Simulation summary

Within r2SCAN, RbNa₂ZrF₈ [P2/m, monoclinic] is found to have a maximum local spin magnetic moment μ_spin within a sphere of 0.48 Bohr magnetons.

Sr₂CrO₃Cl [P4/nmm, tetragonal] was studied in r²SCAN+U, where its maximum local spin magnetic moment μ_spin within a sphere equals 2.28 Bohr magnetons.

MnRuIr₆ [P-6m2, hexagonal] was studied in r2SCAN, where its maximum local spin magnetic moment μ_spin within a sphere equals 3.53 Bohr magnetons.

MnAlGe [Amm2] was studied in r2SCAN, where its maximum local spin magnetic moment μ_spin within a sphere equals 2.51 Bohr magnetons and its energy difference E_non-AM − E_AM between the most stable non-altermagnetic and altermagnetic orders equals -327 meV per magnetic atom. As measured, MnAlGe (P4/nmm) has an ordered moment of 1.4 μB (powder, for Mn, neutron diffraction).

Within r²SCAN+U, Na₂Ni₃(PO₄)₂(OH)₂ [C2/m, monoclinic] is found to have a maximum local spin magnetic moment μ_spin within a sphere of 1.69 Bohr magnetons.

CoC₂O₄·4H₂O [P-1, triclinic] was studied in r²SCAN+U+rVV10, where its maximum local spin magnetic moment μ_spin within a sphere equals 2.62 Bohr magnetons.

Within r2SCAN, CoPd2Ag [P4/mmm] is found to have a maximum local spin magnetic moment μ_spin within a sphere of 2.30 Bohr magnetons.

Y₆FeSi₂S₁₄ [P3, trigonal] was studied in r2SCAN, where its maximum local spin magnetic moment μ_spin within a sphere equals 3.41 Bohr magnetons.

Cs3Mn2SnBr9 [P-3m1] was studied in r²SCAN+U+rVV10, where its maximum local spin magnetic moment μ_spin within a sphere equals 4.52 Bohr magnetons.

Tl₂Cu₂PuS₄ [C2/m, monoclinic] was studied in r2SCAN, where its maximum local spin magnetic moment μ_spin within a sphere equals 4.20 Bohr magnetons.

Within r²SCAN+U, BaYFe2O5 [Pmma] is found to have a maximum local spin magnetic moment μ_spin within a sphere of 3.73 Bohr magnetons.

LiBiCu₂O₄ [P4/nmm, tetragonal] was studied in r²SCAN+U, where its maximum local spin magnetic moment μ_spin within a sphere equals 0.63 Bohr magnetons, its mean spin-splitting energy over the uppermost 1 eV of the occupied bands equals 0.027 eV, its mean spin splitting ⟨ΔE_s⟩ of the empty bands (lowest 1 eV) equals 0.065 eV and its energy difference E_non-AM − E_AM between the most stable non-altermagnetic and altermagnetic orders equals 3.1 meV per magnetic atom.

InRh3O6 [Cmmm] was studied in r2SCAN, where its maximum local spin magnetic moment μ_spin within a sphere equals 0.62 Bohr magnetons.

Sc₄HfGa₅ [P4/mmm, tetragonal] was studied in r2SCAN, where its maximum local spin magnetic moment μ_spin within a sphere equals 0.29 Bohr magnetons.

La₂CoHfO₆ [P2₁/c, monoclinic] was studied in r²SCAN+U, where its maximum local spin magnetic moment μ_spin within a sphere equals 2.63 Bohr magnetons and its energy difference E_non-AM − E_AM between the most stable non-altermagnetic and altermagnetic orders equals -2.4 meV per magnetic atom.

Within r2SCAN, Y₂Co₃NiGe₄ [P-4m2, tetragonal] is found to have a maximum local spin magnetic moment μ_spin within a sphere of 1.21 Bohr magnetons.

Sr2MoO4 [Immm] was studied in r²SCAN+U, where its maximum local spin magnetic moment μ_spin within a sphere equals 1.01 Bohr magnetons.

CeFe(PO₄)₂ [P-3, trigonal] was studied in r²SCAN+U, where its maximum local spin magnetic moment μ_spin within a sphere equals 4.08 Bohr magnetons.

Mn₃As [Cmcm, orthorhombic] was studied in r2SCAN, where its maximum local spin magnetic moment μ_spin within a sphere equals 4.00 Bohr magnetons.

AgPdIrF₆ [P4₂nm, tetragonal] was studied in r2SCAN, where its maximum local spin magnetic moment μ_spin within a sphere equals 1.29 Bohr magnetons and its energy difference E_non-AM − E_AM between the most stable non-altermagnetic and altermagnetic orders equals -12 meV per magnetic atom.

CrRu₅Ga₄ [P4/mmm, tetragonal] was studied in r2SCAN, where its maximum local spin magnetic moment μ_spin within a sphere equals 2.05 Bohr magnetons.

Within r2SCAN, LaScFe₂Ge₂C [Cm, monoclinic] is found to have a maximum local spin magnetic moment μ_spin within a sphere of 2.01 Bohr magnetons.

Within r2SCAN, thiospinel Lu₂FeS₄ is found to have a maximum local spin magnetic moment μ_spin within a sphere of 3.39 Bohr magnetons.

Within r²SCAN+rVV10, Cs₃Ba₂NpS₆ [C2/m, monoclinic] is found to have a maximum local spin magnetic moment μ_spin within a sphere of 2.40 Bohr magnetons.

Within r²SCAN+U, Sr₂Pb₂GdCu₃O₈ [P4/mmm, tetragonal] is found to have a maximum local spin magnetic moment μ_spin within a sphere of 6.89 Bohr magnetons.

NiPdF₆ [Fm-3m, cubic] was studied in r²SCAN+U, where its maximum local spin magnetic moment μ_spin within a sphere equals 1.69 Bohr magnetons.

Within r2SCAN, Ti2FeSb [P21/m] is found to have a maximum local spin magnetic moment μ_spin within a sphere of 2.31 Bohr magnetons.

RbKRhF6 [P3m1] was studied in r2SCAN, where its maximum local spin magnetic moment μ_spin within a sphere equals 0.59 Bohr magnetons.

Within r²SCAN+U, perovskite MnVO3 [Pnma] is found to have a maximum local spin magnetic moment μ_spin within a sphere of 4.14 Bohr magnetons, a mean spin-splitting energy over the uppermost 1 eV of the occupied bands of 0.012 eV, a mean spin splitting ⟨ΔE_s⟩ of the empty bands (lowest 1 eV) of 0.007 eV and an energy difference E_non-AM − E_AM between the most stable non-altermagnetic and altermagnetic orders of 2.4 meV per magnetic atom.

Ni₂S₃ [R-3c, rhombohedral] was studied in r2SCAN, where its maximum local spin magnetic moment μ_spin within a sphere equals 0.55 Bohr magnetons.

Zr2Mn2C3 [C2/m] was studied in r2SCAN, where its maximum local spin magnetic moment μ_spin within a sphere equals 2.53 Bohr magnetons.

Within r2SCAN, CoAgZn2 [P4/mmm] is found to have a maximum local spin magnetic moment μ_spin within a sphere of 1.52 Bohr magnetons.